BaCaAs2 in P-6m2, +2% uniaxial strain along [1-100]
functional: DFT-LDA
strain energy: 2.155 meV/atom
uniaxial stress (tension positive): 1.193 GPa

LaScPt2Ga2 in P-3m1, No. 164
functional: r²SCAN
Pt 5d PDOS per atom integrated over occupied states: 8.9
centre of gravity of the occupied Pt 5d states with respect to the Fermi energy: -3.54 eV
Ga 4s PDOS per atom integrated over occupied states: 1.2
centre of gravity of the occupied Ga 4s states with respect to the Fermi energy: -6.67 eV
Ga 4p PDOS per atom integrated over occupied states: 2.3
centre of gravity of the occupied Ga 4p states with respect to the Fermi energy: -2.76 eV

TlPbNpCl6 in P-31c, No. 163
functional: r2SCAN+U
convex hull distance ΔE_hull: 60 meV/atom
crystallographic density Dx: 4.53 g/cm3

xenotime yttrium phosphate in I41/amd, No. 141, substitutional nitrogen impurity at the oxygen site, defect formation energy minimized over growth conditions
functional: r2SCAN with HSE06 band edges
formation energy E_f of the defect with charge 0 for a Fermi level at the top of the valence band: 2.21 eV
formation energy E_f of the defect with charge -1 for a Fermi level at the top of the valence band: 5.07 eV

BaSrCdSbP in Cmc21, No. 36
functional: r2SCAN+rVV10
unsigned quadrupole coupling constant (QCC) of Sb: 287 MHz
highest Sb NQR frequency: 80.6 MHz
EFG tensor eigenvalue Vzz for P: -6.12 ×10²¹ V/m²
P-site field-gradient asymmetry parameter: 0.68

BaGa3In in I4mm, No. 107, lattice parameters set to BaGa3Al values
functional: GGA-PBEsol
lowest optical phonon frequency at Γ (imaginary shown as negative): 40.08 cm-1

Ba2Zr3S8 in C2/m
functional: r2SCAN+rVV10
ΔE(VB1–VB2): 0.10 eV

monolayer WSe2 on WSi2(110)
functional: r2SCAN+rVV10
energy per unit area to separate the interface into unrelaxed slabs: 0.652 J m⁻²
interlayer spacing at the contact: 2.92 Å
contact work function: 4.32 eV
ΔE_vac on adding the sheet: -0.194 eV

BaAg2Sb2 in P4/nmm, No. 129
functional: r2SCAN+rVV10
shear modulus μ: 21 GPa
elastic modulus: 56 GPa

defect chalcopyrite ZnGa2Se4 in I-4, Se vacancy
functional: DD-RSH-CAM
(2+/0) transition level above the valence band: 1.22 eV
(2+/0) transition level below the conduction band: 1.77 eV
(0/2−) transition level above the valence band: 2.51 eV
(0/2−) transition level below the conduction band: 0.48 eV

Sr3UN4 in P2/c, No. 13
functional: r²SCAN
U–N nearest-neighbor distance: 2.16 Å
Sr–N nearest-neighbor distance: 2.53 Å

W2SSe3 in P-3m1
functional: r2SCAN+rVV10
enthalpy of formation: -0.4 eV atom⁻¹

Ba3Zr2TiO9 in P-3m1, No. 164, (10-10) surface plane, outermost layer a half layer of O, subsurface BaZrO, 2 O and BaZrO, from the bulk band edges
functional: r²SCAN
conduction band minimum below the vacuum level: 3.4 eV

Zr3Mn2Al in P4/mmm, No. 123
functional: r²SCAN
R(450 nm): 51 %
R(550 nm): 60 %
R(633 nm): 61 %
R(650 nm): 62 %

CsCeGeSe4 in P21, No. 4
functional: r2SCAN+rVV10
local magnetic moment on Ce: 1.01 μB

CdAl4Sb4S in R3m
functional: r2SCAN+rVV10 shifted to the HSE06 gap
calculated absorption onset energy minus bandgap: 0.42 eV
optical absorption edge at 10 μm⁻¹ (direct transitions only): 2.94 eV
absorption coefficient at 589 nm from direct transitions: 2.5 per μm
limiting efficiency of a 0.5-micrometre-thick solar cell based on the direct absorption spectrum: 22.2 %

hafnium silicon telluride in P4/nmm, No. 129
functional: r2SCAN+rVV10
⟨V_Bader⟩(Hf): 14.3 Å^3
⟨V_Bader⟩(Si): 18.5 Å^3
⟨V_Bader⟩(Te): 33.7 Å^3

BaPrMn2O5 in P4/mmm, No. 123
functional: r2SCAN+U
ħω_p (intraband, unscreened): 2.64 eV
smallest eigenvalue of the unscreened plasma frequency tensor: 0.03 eV
lowest plasmon excitation energy: 1.49 eV
interband threshold energy Eib: 2.94 eV
width of the transparent window on the high-energy side of the plasmon: 1.45 eV
solar absorptance of an opaque sample: 73 %

LaNiCu2Ga in Imm2, No. 44
functional: r²SCAN
La 5d PDOS per atom integrated over occupied states: 2.3
centre of gravity of the occupied La 5d states with respect to the Fermi energy: -2.50 eV
La 4f PDOS per atom integrated over occupied states: 0.2
centre of gravity of the occupied La 4f states with respect to the Fermi energy: -1.74 eV
Ni 3d PDOS per atom integrated over occupied states: 8.9
centre of gravity of the occupied Ni 3d states with respect to the Fermi energy: -1.73 eV

Cs2TiW3O12 in R-3m, No. 166
functional: r²SCAN
density of states effective mass for electrons: 2.5 mₑ
300 K effective density of conduction-band states NC: 1e+20 cm⁻³
ΔE to next CB: 0.00 eV
mh*: 2.6 mₑ
hole DOS effective mass: 10 mₑ
NV (300 K): 7.9e+20 cm⁻³

Te33.33O66.67 glass, substitutional silicon impurity at the tellurium site, mean value for the sites sampled
functional: r²SCAN
remark: the same calculation in HSE06 failed its lab check; a learned potential made the glass
(1+/0) donor level above the valence band: 0.25 eV
(0/1−) acceptor level above the valence band: 2.40 eV
(1−/2−) double acceptor level above the valence band: 1.65 eV
(0/2−) transition level above the valence band: 2.02 eV

BaFe2(SeO3)4 in P2/c, No. 13
functional: r2SCAN+U
average volume per atom: 15 Å³ per atom
lab value: volume = 14.66 Å³/atom (diffraction)

KIn(C2O4)2·4H2O in I41/a, No. 88
functional: r2SCAN+rVV10 and r2SCAN
electron Fröhlich parameter αe: 12.0
mean LO phonon frequency ωLO: 49 meV

Nb4SnGeC2 in P-6m2, No. 187
functional: r²SCAN
EFG tensor eigenvalue Vzz for Sn: -25.2 ×10²¹ V/m²
Sn-site field-gradient asymmetry parameter: 0.00
EFG tensor eigenvalue Vzz for Ge: -13.8 ×10²¹ V/m²
Ge-site field-gradient asymmetry parameter: 0.00
unsigned quadrupole coupling constant (QCC) of Ge: 65.6 MHz
highest Ge NQR frequency: 10.9 MHz